First-principles data

At the DFT-HSE06 level, Ag2Mo2O7 (space group P-1) shows a cell length a of 6.042 Å, a cell length b of 7.673 Å, a lattice parameter c of 7.701 Å, a theoretical density of 5.487 g/cm^3, a mean nearest-neighbour distance of 1.862 Å and a shortest O–X distance (X in the first shell) of 1.695 Å. As measured, it has a = 6.097, b = 7.507, c = 7.678 Å (295 K, powder XRD, on the paper's own axes).

At the DFT-r2SCAN level, WTi₂SiC₄ (space group Pm) shows a cell length a of 5.763 Å, a cell length b of 3.224 Å and a lattice parameter c of 10.63 Å.

At the r2SCAN+D3(BJ) level, Ta₂Se (space group P4/nmm) (+2% biaxial strain parallel to (001)) shows a cell length a of 3.431 Å, a lattice parameter c of 9.775 Å, a theoretical density of 12.72 g/cm^3, a mean nearest-neighbour distance of 2.726 Å, a shortest Se–X distance (X in the first shell) of 2.695 Å and a d_max from Se to its first coordination shell of 2.788 Å. In the lab, unstrained Ta2Se (P4/nmm) shows a = 3.375, c = 9.832 Å (diffraction).

At the rev-vdW-DF2 level, CsGeB₃O₇ (space group Pna2₁) shows a cell length a of 9.584 Å, a cell length b of 9.739 Å and a lattice parameter c of 7.037 Å. Experiment gives it a = 9.542, b = 9.823, c = 7.009 Å (293 K, diffraction, on the paper's own axes).

At the DFT-PBEsol level, substitutional Mn on the Fe site (next to 4 Fe and 4 Si) in Fe₃Si (triiron silicide) (space group Fm3̄m) (doped with 8.33% manganese) (remark: doubtful) shows a cell length a of 5.522 Å, an average distance from the dopant site to its 8 nearest neighbors of 2.401 Å and a change in cell volume per atom of -0.396 %.

According to DFT-r2SCAN, S substituting for Sb (site 5 of 7) in In2Ga5Sb7 (space group P1) (1 in 14) has a cell length a of 4.424 Å, a cell length b of 7.621 Å, a lattice parameter c of 13.20 Å, an average distance from the dopant site to its 4 nearest neighbors of 2.536 Å and a change in cell volume per atom of -0.939 %.

At the DFT-r2SCAN level, substitutional N on the S site in ordered Hf₂Se₀.₅S₀.₅ (space group P6̄m2) (1-in-4 replacement) shows a cell length a of 3.394 Å, a lattice parameter c of 11.82 Å, an average distance from the dopant site to its 6 nearest neighbors of 2.454 Å and a change in cell volume per atom of -2.287 %.

According to DFT-r2SCAN, substitutional Li on the Fe site in L21 MnFe₂Si (1-in-16 replacement) (remark: doubtful: the cells may be in different spin or electronic states, so their differences needn't come from the stated change) has a cell length a of 5.599 Å, an average distance from the dopant site to its 8 nearest neighbors of 2.437 Å and a change in cell volume per atom of 2.814 %.

According to DFT-r2SCAN, Ti₄Ni₄Ge₃Si₅ (space group Pm) has a cell length a of 5.803 Å, a cell length b of 2.997 Å and a lattice parameter c of 13.18 Å.

At the DFT-r2SCAN level, Au2Ag2SnBi (space group I4mm) shows a cell length a of 4.182 Å, a lattice parameter c of 14.59 Å, a theoretical density of 12.20 g/cm^3, a mean nearest-neighbour distance of 2.847 Å and a shortest interatomic distance of 2.829 Å.

According to DFT-r2SCAN, PbSi3CGe3 (space group R3m) has a cell length a of 3.879 Å, a lattice parameter c of 37.98 Å, a theoretical density of 5.247 g/cm^3 and a mean nearest-neighbour distance of 2.255 Å.

At the DFT-r2SCAN level, Mg₂Si (magnesium silicide) (space group Fm3̄m) shows a cell length a of 6.328 Å, a theoretical density of 2.010 g/cm^3 and a mean nearest-neighbour distance of 2.740 Å. Measurements on it find a = 6.338 Å (cubic) and a density of 1.94 g/cm³ (fluorite, 293 K).